Calculated properties

formula	space group	case	functional	remark	result	experiment
RbP2N3S	#12	-	r2SCAN+rVV10	-	K_0 37 GPa	-
Mg3Zn3S5Se	#156	neutral selenium antisite on the sulfur site (SeS) (site 5 of 5), cell size N_atoms = 36	HSE06@PBE	-	calculated largest energy gap near the Fermi level 2.940 eV; calculated electronic gap between occupied and empty levels 2.940 eV	-
Mo3Ti	Pm-3n	-	PET-OMat-S (machine-learned potential)	without LO-TO splitting	highest Γ-point phonon frequency 265 cm⁻¹	-
hcp Mg	-	at 2 GPa	DFT (PBE)	-	electronic density of states near the Fermi level (within about 0.2 eV) 0.400 states/eV per atom; ⟨v_F⟩ 9.856 10⁵ m/s; intraband plasma frequency ω_p (isotropic average) 7.675 eV; unscreened plasma energy in the basal plane 7.531 eV; Drude plasma frequency for light polarized along c 7.954 eV; ρ × λ (directional average) 9.551 10⁻¹⁶ Ω m²	-
PdAuBi8	#21	-	DFT (PBEsol)	-	electronic density of states near the Fermi level (within about 0.4 eV) 0.534 states/eV per atom	-
SnBr2	Pnma	-	r2SCAN+rVV10	-	ΔH_f -0.81 eV atom⁻¹	formation enthalpy -63.6 kcal/mol (single crystal, 298 K)
CrNbF6	I4/mmm	-	PBE+U	-	calculated minimum vertical gap between the valence and conduction bands 0.47 eV	-
V2O5	#43	-	HSE06 hybrid DFT	-	calculated minimum vertical gap between the valence and conduction bands 4.25 eV	V2O5 (Pmmn): smallest direct gap 2.3 eV (powder, diffuse reflectance)
MgAgBi	F-43m	-	r2SCAN meta-GGA	-	ΔH_f -0.14 eV atom⁻¹	-
TiNiP	#62	-	r2SCAN meta-GGA	-	ΔH_f -1.13 eV atom⁻¹	-
TiGa2	#65	-	r2SCAN meta-GGA	-	ΔH_f -0.48 eV atom⁻¹	-
ZrO2	#137	ε_biax = +3% in the (001) plane, all other strains zero	DFT (PBEsol)	-	mean distance to the closest neighbouring atom 2.101 Å; shortest O–neighbor distance in the first coordination shell 2.101 Å; first-shell O bond distance (max.) 2.101 Å	-
NaAsSeS	#9	-	r2SCAN meta-GGA	-	density 3.53 g cm⁻³; formation energy with respect to competing phases 27 meV per atom; atomization energy per atom 3.03 eV atom⁻¹	-
Cs3Mg2Cl7	#139	-	HSE06 hybrid DFT	-	magnetic moment per atom 0.00 μB per atom	-
Al2Se3	#9	-	DD-RSH-CAM with spin-orbit coupling	-	calculated band-gap energy 3.48 eV	band gap 3.1 eV (α, monoclinic)
TbAu2Pb5	#123	-	r2SCAN meta-GGA	-	ΔH_f -0.32 eV atom⁻¹	-
TmPt	Pm-3m	-	DFT (PBE)	-	atomic volume 20.5 A^3/atom	-
PbSn3O8	#65	-	r2SCAN+D3(BJ)	-	calculated largest energy gap near the Fermi level 0.835 eV; calculated electronic gap between occupied and empty levels 0.835 eV	-
TaON	#29	-	r2SCAN meta-GGA	-	magnetic moment per atom 0.00 μB per atom	-
NaBiO2	#15	-	PET-OMAD-S (machine-learned potential)	-	softest optical mode frequency at q = 0 (negative if unstable) 70.78 cm⁻¹	-
MgBe2N2	#164	at 4.5 GPa	DFT (PBEsol)	-	lattice parameter a 2.918 Å; length of lattice vector c 5.026 Å; density 3.151 g cm⁻³; mean distance to the closest neighbouring atom 1.838 Å; shortest Mg–neighbor distance in the first coordination shell 2.184 Å; first-shell Mg bond distance (max.) 2.184 Å	MgBe2N2 (P-3m1) at ambient pressure: a = 2.955, c = 5.088 Å (diffraction)
NiMnCl4	#43	-	r2SCAN meta-GGA	-	density 3.45 g cm⁻³; formation energy with respect to competing phases 48 meV per atom; atomization energy per atom 3.48 eV atom⁻¹	-
CaSnN2	#166	-	PET-OMat-S (machine-learned potential)	doubtful: the cell is unstable against strain in DFT	single-crystal elastic constant C11 74.58 GPa; single-crystal elastic constant C12 40.66 GPa; single-crystal elastic constant C13 39.90 GPa; single-crystal elastic constant C33 195.8 GPa; single-crystal elastic constant C44 -26.03 GPa	-
Fe2CoIr	#225	-	DFT (PBE)	-	maximum local moment m_max 2.96 μB; spontaneous magnetization 1.97 T; absolute value of the spin polarization at E_F 72 %; energy by which FM order is favored over the best competing order 66 meV per magnetic atom	-